Simulation summary

## KMo3S3 (P63/m)
r2SCAN with spin–orbit coupling results
remark: The undoped crystal's own electrons and holes change the coefficient by 10 μV/K or more up to 10²⁰ per cm³ at 300 K, up to 10²⁰ at 600 K and up to 10²⁰ at 900 K, and the second set's often at heavier doping and lower temperature too. Those values, of which some even have their sign reversed, hang on the overlap, and on giving electrons and holes the same relaxation time. r2SCAN can close a real gap. HSE06 gives these bands no gap
Seebeck coefficient S of the undoped material at 300 K: 0 uV/K
Seebeck coefficient S of the undoped material at 600 K: -2 uV/K
Seebeck coefficient S of the undoped material at 900 K: -3 uV/K

## cesium iron fluoride (CsFe₂F₆) (No. 62)
r2SCAN+U results
Cs-projected mean phonon frequency: 51 1/cm
Fe-projected mean phonon frequency: 247 1/cm
F-projected mean phonon frequency: 273 1/cm

## C5H10N7NaO2 (P-1), (010) surface, ending in H (out of CH) over CN, H, half a plane of N, C, CH, H, N, H, C, C (out of CH) and H, from the bulk band edges
HSE06 results
surface ionization energy: 7.2 eV

## TlLa₂VMo₂O₁₂ (No. 125)
r²SCAN results
crystallographic density Dx: 5.71 g cm⁻³
ΔE vs. competing phases: 52 meV per atom
energy of cohesion: 6.01 eV atom⁻¹

## gamma-nickel orthosilicate
r2SCAN+U results
bulk modulus B0: 224 GPa
experimental value: bulk modulus = 227 GPa (single crystal, single-crystal X-ray diffraction in a diamond cell)

## barium palladium vanadium oxide (BaPdV₂O₈) (No. 147)
r²SCAN results
modulus of elasticity in shear: 33.4 GPa
modulus of elasticity in tension: 80.0 GPa
Poisson's ratio (μ): 0.20
crystallographic density Dx: 4.62 g cm⁻³
modulus of hydrostatic compression: 43.4 GPa
universal anisotropy index A^U: 0.60

## Ca₃Al₂ intermetallic (No. 136)
r²SCAN results
computed energy gap: 0.0 eV

## NiAuZn₂ intermetallic (No. 123)
r²SCAN results
absolute value of the nuclear quadrupole coupling constant of zinc: 0.394 MHz
frequency of the uppermost Zn NQR line: 0.118 MHz

## MgI2 on arsenene
HSE06 with r2SCAN's spin-orbit shift results
computed Eg(arsenene): 2.12 eV
computed Eg(MgI₂): 4.25 eV

## francium potassium telluride (FrKTe) (No. 62)
r2SCAN+rVV10 results
distance to the convex hull: 0.0 meV per atom
crystallographic density Dx: 4.70 g cm⁻³
energy of formation including the spin-orbit interaction: -1.231 eV atom⁻¹

## cubic zirconium tungstate (No. 198), substitutional fluorine on the oxygen site, site 4a at 0.48 0.48 0.48
r2SCAN with HSE06 band edges results
ZPL (h⁺ capture at q = 0): 4.06 eV
reorganisation energy λ for hole capture by a centre of charge 0: 0.74 eV
average vibrational quantum for hole capture by a center of charge 0: 103 meV
lower limit on the Huang–Rhys factor for hole capture by a center of charge 0: 7.2
classical barrier for nonradiative hole capture in charge state 0: 3.72 eV
PL peak position for radiative hole capture by the 0 charge state: 3.32 eV

## Y₄PdAu₃ intermetallic (No. 25), (011) surface plane, terminated by half a plane of Au, with Y beneath
r²SCAN results
work function: 3.2 eV

## NpOSe (P4/nmm)
PBEsol+U results
remark: doubtful
D(E) averaged from about 0.2 eV below to about 0.2 eV above EF: 1.036 states/eV per atom
electron spin polarization in an energy window around EF: 73.68 %

## nickel dicyanamide (NiC₄N₆) (No. 136)
HSE06 results
computed Eg (direct): 4.34 eV

## MnFePtNi₅ intermetallic (No. 38)
r2SCAN+rVV10 results
D(E) averaged from about 0.2 eV below to about 0.2 eV above EF: 0.432 states/eV per atom
electron spin polarization in an energy window around EF: -35.40 %
maximum site-projected spin moment: 3.710 Bohr magnetons

## dysprosium manganese boride (DyMnB₄) (No. 55)
r²SCAN results
largest local spin moment inside an atomic sphere, neglecting 4f moments: 2.20 Bohr magnetons